LiCaP (Pnma) by r²SCAN -> ρ 2.27 g cm⁻³, energy relative to competing phases -80 meV/atom, cohesion energy 3.55 eV per atom
SrAl2O4 (P21) by r²SCAN -> maximum electromechanical coupling coefficient k_t² 7.3 %, d_33,max 8.6 pC/N, maximum longitudinal piezoelectric stress coefficient 0.94 C/m², largest thin-film transverse piezoelectric coefficient e31,f 0.53 C/m², maximum longitudinal piezoelectric voltage coefficient 99.5 mV m/N, max. harvester FoM e31,f²/ε 3.4 GPa
BaMnO2 (No. 14) by r²SCAN+U -> calculated VBM–CBM gap 1.79 eV
fluorite-type AuIn2, +1.6% equibiaxial strain in (001), other strain components zero by GGA-PBEsol -> ρ(300 K) 8.2 uOhm cm; vs lab value: unstrained AuIn2 (Fm-3m): resistivity 8 μΩ cm (295 K, quoted from Jan et al.)
Li3MgNi4O8 (No. 10) by r²SCAN (remark: the magnetic order is undecided) -> maximum magnetic moment on an individual atom 1.57 Bohr magnetons, magnetisation μ_0M 0.42 T, Fermi-level spin polarization magnitude 100 %, energy of the lowest non-ferromagnetic order relative to the ferromagnetic state 0.0 meV per magnetic atom
BaSeF6 (No. 166) by HSE -> calculated smallest valence-to-conduction band separation at the same k-point 5.55 eV
O3-NaCoO2, +0.8% strain applied along the [1-100] axis by GGA-PBEsol -> strain energy per atom 0.512 meV/atom, σ_uniaxial (tensile > 0) 2.289 GPa
PbThF6 (P-6m2) by r²SCAN+rVV10 -> net spin moment 0.00 μB/atom
CoNiSi2 (P21), (100) surface, 4.4 Å film by GGA-PBEsol -> ⟨d_NN⟩ 2.265 Å, vertical distance between the film's topmost and bottommost nuclei 2.807 Å, smallest interatomic separation 2.246 Å
Rb2SnTe5 (No. 140) by r²SCAN+rVV10 -> modulus of rigidity 12 GPa, elastic modulus 30 GPa
LuIr4B4 (No. 86) by a learned potential, Reuss's bound at 300 K, on a structure that the potential relaxed and DFT didn't -> K_R (300 K, MLIP) 269.4 GPa
InI (No. 63) by r²SCAN -> V/N 37.8 Å^3/atom; vs lab value: volume 37.35 Å³/atom (diffraction)